Simulation summary

Compound; Symmetry; System; Method; Atomic volume [A^3/atom]; lab value
stannous telluride (SnTe); R-3m; -; r2SCAN+rVV10; 33.6; SnTe (Fm-3m): volume = 31.11 Å³/atom (diffraction)
Mo2ReB2; P4/mbm; -; r2SCAN; 11.2; -
Nb2AlC MAX phase; P6_3/mmc; at 6 GPa; PBEsol; 13.9; -
LiAg3; Pm-3m; -; PBE; 17.0; -
cubic perovskite CsCdBr3; Pm-3m; -; PBE+D3; 34.7; volume = 30.28 Å³/atom (diffraction)
Ni9Ga; P4/m; no spin; PBE; 11.1; -
PbYbS2; R-3m; -; r2SCAN; 24.4; -
niobium(III) nitride (NbN); P6_3mc; -; PBEsol; 12.9; NbN (Fm-3m): volume = 10.50 Å³/atom (diffraction)
ZnInGaSe4; I-4; -; r2SCAN; 26.1; -
Lu3Ni2TaO9; Pna2_1; -; r2SCAN+U; 11.2; -
NaPd3H2; P4/mmm; -; r2SCAN; 11.6; -
ScVH2; Pmmm; -; PBE; 10.4; -
Cs2Ta3I9; C2/m; -; rev-vdW-DF2; 37.9; -
2H-stannic sulfide; P-3m1; +0.8% biaxial strain in the (0001) plane; PBE+D3; 23.8; -
MoPt3; Pmmn; -; r2SCAN; 15.2; -
B2 CoAl; Pm-3m; -; LDA; 10.9; -
Li4Sr3Mg13P4; P4/nmm; -; r2SCAN; 21.8; -
LaAu2Si2; I4/mmm; -; r2SCAN+rVV10; 19.4; volume = 19.15 Å³/atom (diffraction)
TbSc4S5; R-3m; -; r2SCAN; 18.4; -
Ba2N; R-3m; -1.2% biaxial strain in the (0001) plane; MACE-MPA-0 (machine-learned potential); 35.2; unstrained Ba2N (R-3m): volume = 35.03 Å³/atom (293 K, diffraction)
cubic BaSnO3; Pm-3m; -; r2SCAN; 14.1; volume = 13.87 Å³/atom (diffraction)
K2CaSi4; R3m; -; r2SCAN; 27.4; -
AlB2-type TaB2; P6/mmm; -; LDA; 8.9; volume = 8.93 Å³/atom (diffraction)
PbSn2Br2F4; C2/m; -; r2SCAN+rVV10; 21.3; -
Er2Mg3Sb4; P-3m1; -; r2SCAN; 28.9; -
antiperovskite Sr3PbO; -; -; PBE; 28.3; volume = 27.32 Å³/atom (diffraction)
cubic boron monophosphide; -; -3% biaxial strain in the (001) plane; r2SCAN; 11.1; unstrained BP (F-43m): volume = 11.68 Å³/atom (diffraction)
Li3Mg2Hf2B2; P-6m2; -; r2SCAN; 18.0; -
Be2ZnCu3; P-3m1; -; LDA; 10.1; -
AlB2-type titanium diboride; P6/mmm; -; PBE; 8.6; volume = 8.55 Å³/atom (diffraction)
TiNiAs; F-43m; -; r2SCAN; 14.9; -
TiVN2; P6_3/mmc; -; r2SCAN; 9.1; -